With PBEsol, we obtain for B1 sodium iodide (NaI) an orientation-averaged linear thermal expansion coefficient αL(300 K) of 41.05 ×10⁻⁶ K⁻¹, a heat-capacity-weighted average of the mode Grüneisen parameters at 300 K of 1.743, an isobaric heat capacity Cp at T = 300 K of 52.08 J/(mol K) and a S(298.15 K) of 97.18 J/(mol K). As measured, it has a linear thermal expansion coefficient of 45 10⁻⁶/K (295 K, compiled room-temperature measurements), a Grüneisen parameter of 1.74, a heat capacity of 54 J/(mol K) (323 K) and a standard entropy of 98.53 J/(mol K) (298 K).

With PET-OMAD-S (machine-learned potential), we obtain for TaTiRh6 [Fm-3m] an orientation-averaged linear thermal expansion coefficient αL(300 K) of 8.369 ×10⁻⁶ K⁻¹, a heat-capacity-weighted average of the mode Grüneisen parameters at 300 K of 2.289, an isobaric heat capacity Cp at T = 300 K of 191.20 J/(mol K) and a S(298.15 K) of 248.96 J/(mol K).

Calculations on vanadium metal (V) [Im-3m] with PBEsol yield an orientation-averaged linear thermal expansion coefficient αL(300 K) of 8.024 ×10⁻⁶ K⁻¹, a heat-capacity-weighted average of the mode Grüneisen parameters at 300 K of 1.533, an isobaric heat capacity Cp at T = 300 K of 24.59 J/(mol K) and a S(298.15 K) of 30.01 J/(mol K). As measured, it has a linear thermal expansion coefficient of 8.3 10⁻⁶/K (bcc, 273 to 373 K), a Grüneisen parameter of 1.29, a heat capacity of 24.9 J/(mol K) (bcc, 298 K) and a standard entropy of 7.01 cal/(mol K) (298 K).

With LDA, we obtain for LiF [Fm-3m] an orientation-averaged linear thermal expansion coefficient αL(300 K) of 27.51 ×10⁻⁶ K⁻¹, a heat-capacity-weighted average of the mode Grüneisen parameters at 300 K of 1.647, an isobaric heat capacity Cp at T = 300 K of 40.88 J/(mol K) and a S(298.15 K) of 32.42 J/(mol K). Measurements on LiF (Fm-3m) find a linear thermal expansion coefficient of 37 10⁻⁶/K (273 to 373 K), a Grüneisen parameter of 1.598 (rock salt, single crystal, 295 K, from expansion, bulk modulus and heat capacity), a heat capacity of 10.04 cal/(mol K) (298 K) and a standard entropy of 36 J/(mol K) (cubic).

With PBE, we obtain for NaH [Fm-3m] (at 6 GPa) an orientation-averaged linear thermal expansion coefficient αL(300 K) of 16.50 ×10⁻⁶ K⁻¹, a heat-capacity-weighted average of the mode Grüneisen parameters at 300 K of 1.011, an isobaric heat capacity Cp at T = 300 K of 31.18 J/(mol K) and a S(298.15 K) of 32.26 J/(mol K). In experiments on NaH (Fm-3m) at ambient pressure, the linear thermal expansion coefficient is 64 10⁻⁶/K (300 to 673 K), the heat capacity is 36.39 J/(mol K) (298 K) and the standard entropy is 40 J/(mol K) (298.15 K, evaluated compilation).

With PET-OMAD-S (machine-learned potential), we obtain for B1 niobium(IV) carbide (NbC) an orientation-averaged linear thermal expansion coefficient αL(300 K) of 8.560 ×10⁻⁶ K⁻¹, a heat-capacity-weighted average of the mode Grüneisen parameters at 300 K of 2.392, an isobaric heat capacity Cp at T = 300 K of 38.44 J/(mol K) and a S(298.15 K) of 40.44 J/(mol K). Measurements on NbC (Fm-3m) find a linear thermal expansion coefficient of 6.6 10⁻⁶/K (fcc (γ)), a heat capacity of 36.8 J/(mol K) (298 K) and a standard entropy of 35.4 J/(mol K) (298 K).

Calculations on GaScN2 [Cm] with PBEsol yield an orientation-averaged linear thermal expansion coefficient αL(300 K) of 5.518 ×10⁻⁶ K⁻¹, a heat-capacity-weighted average of the mode Grüneisen parameters at 300 K of 0.975, an isobaric heat capacity Cp at T = 300 K of 74.60 J/(mol K) and a S(298.15 K) of 68.24 J/(mol K).

With PBEsol, we obtain for C [Fd-3m] (at 8 GPa) an orientation-averaged linear thermal expansion coefficient αL(300 K) of 0.918 ×10⁻⁶ K⁻¹, a heat-capacity-weighted average of the mode Grüneisen parameters at 300 K of 0.720, an isobaric heat capacity Cp at T = 300 K of 6.120 J/(mol K) and a S(298.15 K) of 2.324 J/(mol K). In the lab, C (Fd-3m) at ambient pressure shows a standard entropy of 2.38 J/(mol K) (298.15 K, evaluated compilation). In the lab, C (diamond, Fd-3m) at ambient pressure shows a linear thermal expansion coefficient of 1 10⁻⁶/K (below 500 C), a Grüneisen parameter of 1.1 (298 K, from expansion) and a heat capacity of 6.08 J/(mol K) (293 K).

With PBEsol, we obtain for WMo3 [Fm-3m] an orientation-averaged linear thermal expansion coefficient αL(300 K) of 4.812 ×10⁻⁶ K⁻¹, a heat-capacity-weighted average of the mode Grüneisen parameters at 300 K of 1.662, an isobaric heat capacity Cp at T = 300 K of 95.28 J/(mol K) and a S(298.15 K) of 118.40 J/(mol K).

With PBEsol, we obtain for rock-salt NaCl [Fm-3m] an orientation-averaged linear thermal expansion coefficient αL(300 K) of 37.62 ×10⁻⁶ K⁻¹, a heat-capacity-weighted average of the mode Grüneisen parameters at 300 K of 1.628, an isobaric heat capacity Cp at T = 300 K of 50.46 J/(mol K) and a S(298.15 K) of 71.80 J/(mol K). Experimentally, it has a linear thermal expansion coefficient of 40.4 10⁻⁶/K (295 K, compiled room-temperature measurements), a Grüneisen parameter of 1.63 (298 K, from measured expansion, compressibility, heat capacity), a heat capacity of 50.51 J/(mol K) (298 K) and a standard entropy of 17.2 cal/(mol K) (298 K, heat capacity integration).

Calculations on NaCl-type scandium monoselenide (ScSe) with PET-OMAD-S (machine-learned potential) yield an orientation-averaged linear thermal expansion coefficient αL(300 K) of 10.31 ×10⁻⁶ K⁻¹, a heat-capacity-weighted average of the mode Grüneisen parameters at 300 K of 1.491, an isobaric heat capacity Cp at T = 300 K of 47.56 J/(mol K) and a S(298.15 K) of 64.04 J/(mol K).

Calculations on Hf2LuB6 [R-3m] with PET-OMAD-S (machine-learned potential) yield an orientation-averaged linear thermal expansion coefficient αL(300 K) of 5.816 ×10⁻⁶ K⁻¹, a heat-capacity-weighted average of the mode Grüneisen parameters at 300 K of 1.540, an isobaric heat capacity Cp at T = 300 K of 154.98 J/(mol K) and a S(298.15 K) of 144.27 J/(mol K).